Simulation summary

r2SCAN+rVV10 gives tetragonal BiAl₂P (I4̄2d) an isochoric specific heat capacity (298 K) of 0.298 J/(g K).
r2SCAN + spin-orbit coupling predicts that AgPt2Se3 (P-3m1) (remark: The undoped crystal's own electrons and holes change the coefficient by 10 μV/K or more up to 10¹⁹ per cm³ at 300 K, up to 10²⁰ at 600 K and up to 10²¹ at 900 K, and the second set's often at heavier doping and lower temperature too. Those values, of which some even have their sign reversed, hang on the gap, and on giving electrons and holes the same relaxation time. r2SCAN usually makes a gap too narrow. HSE06 gives these bands a gap of 0.55 eV) has an undoped electrical conductivity over relaxation time along the a axis at 300 K of 0.11 ×10¹⁸ per Ω m s, an undoped electrical conductivity over relaxation time along the a axis at 600 K of 3.2 ×10¹⁸ per Ω m s, an undoped electrical conductivity over relaxation time along the a axis at 900 K of 12 ×10¹⁸ per Ω m s, a ratio of c-axis electrical conductivity to relaxation time at 300 K without doping of 0.044 ×10¹⁸ per Ω m s, a ratio of c-axis electrical conductivity to relaxation time at 600 K without doping of 1.2 ×10¹⁸ per Ω m s and a ratio of c-axis electrical conductivity to relaxation time at 900 K without doping of 3.9 ×10¹⁸ per Ω m s.
r2SCAN+rVV10 with HSE06 band edges gives a missing S atom in monoclinic Ba₂P₂S₆ (P2₁/c) (lattice site 4e (0.31, 0.53, 0.25), growth environment where the defect forms most readily) (remark: further charges may be stable) a formation energy with the Fermi level at midgap of 0.58 eV.
rVV10 gives orthorhombic InSbSe₃ (Cmc2₁) (uniaxial [100] strain of +3%, laterally clamped) a lowest optical phonon frequency at Γ (imaginary shown as negative) of 28.66 cm^-1.
r2SCAN meta-GGA gives tetragonal Sn₂Ni₄Sr (I4/mcm) an unscreened Drude plasma energy of 3.41 eV, a minimum Drude plasma frequency over polarization directions of 3.13 eV, a ħω of the lowest plasmon of 14.15 eV, a Q_LSP (−ε′/ε″) at 633 nm of 0.11, a solar absorptivity of the opaque material of 45 % and a luminous transmittance T_lum for a 10 nm thin film of 42 %.
r2SCAN meta-GGA predicts that a (100)-oriented monoclinic As₂TeO₈ surface (P2₁/c) has an E_vac − E_VBM of 9.57 eV.
PBEsol+DMFT at 600 K with a fixed double counting, paramagnetic predicts that cubic NiCo₃Fe₄ (Im3̄m) (double counting: fixed, bands: pbesol, kelvin: 600) has a gap in the paramagnetic DMFT spectral function of 0.0 eV, a largest PM-state long-lived site magnetic moment along one axis calculated with DMFT of 2.42 μB and a highest DMFT-calculated instantaneous local moment along the quantization axis of 2.69 μB.
r2SCAN meta-GGA predicts that hexagonal Sn₃Gd₅O (P6₃/mcm) has an average volume per atom of 25.1 Å3/atom.
DFT-LDA predicts that a neutral missing Ge atom (site 4 of 9) in monoclinic Ge₉Si₇ (Cm) (supercell size: 48 atoms, chemical potential limit: Si-rich) (remark: doubtful: it includes the strain energy of another functional's geometry) has a defect formation energy of 3.17 eV.
HSEsol gives tetragonal Au₄Nb (I4/m) (-2.4% axial strain in the [001] direction) a theoretical band gap of 0.00 eV.
r2SCAN meta-GGA gives Zr6MoZn5 (Cmmm) a plasma energy of 2.55 eV, a r.m.s. Fermi speed of 2.62 ×10⁵ m/s, a figure of merit ρ_0λ of 21.4 ×10⁻¹⁶ Ω m², a lowest free-carrier plasma energy of 1.96 eV, a highest plasma frequency ω_p in any direction of 2.83 eV and a product of bulk resistivity and mean free path (ρ_0λ) along the optimal axis of 17.6 ×10⁻¹⁶ Ω m².
HSE06 hybrid DFT gives orthorhombic CuScBaS₃ (Cmcm) a theoretical direct gap E_g,dir of 1.999 eV. Experimentally, it has a band gap of 2.06 eV (powder, diffuse reflection spectroscopy).
r2SCAN+U+rVV10 gives orthorhombic MnSr₃Br₈ (C222) an EFG V_zz (Mn) of -0.91 ×10²¹ V/m², an EFG asymmetry parameter η at the Mn site of 0.03, a Mn NQCC (absolute value) of 7.29 MHz and a maximum manganese nuclear quadrupole resonance (NQR) frequency of 2.19 MHz.
r2SCAN+U predicts that monoclinic AlNiLa₂O₆ (C2/m) has a hole effective mass at 15 degrees from the direction perpendicular to the bc plane of 1.1 mₑ, a hole effective mass at 15° from the c axis of 3.0 mₑ and a hole effective mass along b of 5.4 mₑ.
r2SCAN with HSE06 band edges predicts that a substitutional Co impurity at the Sr site in tetragonal Sr₃BN₃ (P4/mmm) (1a position (0, 0, 0), optimal growth conditions for forming this defect) has an E_f(q = +3, E_F = E_VBM) of 2.09 eV, an E_f(q = +2, E_F = E_VBM) of 2.62 eV, an E_f(q = +1, E_F = E_VBM) of 2.35 eV, an E_f(q = 0, E_F = E_VBM) of 2.32 eV, an E_f(q = -1, E_F = E_VBM) of 3.46 eV and an E_f(q = -2, E_F = E_VBM) of 5.50 eV.
r2SCAN+rVV10 gives monoclinic TaCs₂I₄Cl₂ (C2/m) an average Bader volume per Cs atom of 38.4 Å³, an average Bader volume per Ta atom of 14.5 Å³, an average Bader volume per I atom of 48.1 Å³ and an average Bader volume per Cl atom of 32.1 Å³.
r2SCAN+U gives tetragonal CoLi₂OF₃ (P4₁) an E_above_hull of 93 meV/atom and a density of 3.41 g/cc.
HSE06 hybrid DFT gives a neutral missing O atom in orthorhombic Cu₂Y₂O₅ (Pna2₁) (O-rich conditions) a defect formation energy of 3.24 eV.
r2SCAN+rVV10 gives monoclinic Sn₂BeBr₆ (C2/c) an average Bader volume per Be atom of 2.2 Å³, an average Bader volume per Sn atom of 28.0 Å³ and an average Bader volume per Br atom of 36.3 Å³.
r2SCAN meta-GGA predicts that rhombohedral Mo₃V₄ (R3̄m) has an elastic tensor component C11 of 291 GPa, an elastic tensor component C12 of 193 GPa, an elastic tensor component C13 of 199 GPa, an elastic tensor component C33 of 289 GPa, an elastic tensor component C44 of 86.6 GPa and an elastic tensor component C14 of -35.9 GPa.
r2SCAN+U gives AgMnCrCl6 (P-31c) a m*_DOS (electrons) of 6.0 mₑ, an effective density of states in the conduction band at 300 K of 3.7e+20 per cm³, an energy offset of the next same-spin conduction band of 0.00 eV, an energy separation to the opposite-spin conduction band minimum of 1.23 eV, an effective mass of holes of 1.9 mₑ and an effective hole mass for density of states calculations of 2.0 mₑ.
r2SCAN meta-GGA gives cubic IrTiGe (F4̄3m) an average volume per atom of 17.3 Å3/atom.
r2SCAN meta-GGA predicts that hexagonal NiZr₆Te₂ (P6̄2m) has a ⟨q_Bader⟩(Zr) of 0.92 e, a ⟨q_Bader⟩(Ni) of -2.07 e and a ⟨q_Bader⟩(Te) of -1.73 e.
r2SCAN+U+rVV10 gives K3Mn2Cl7 (I4/mmm) an ab-plane hole mass of 7.2 mₑ and a hole effective mass along [001] of 4.4 mₑ.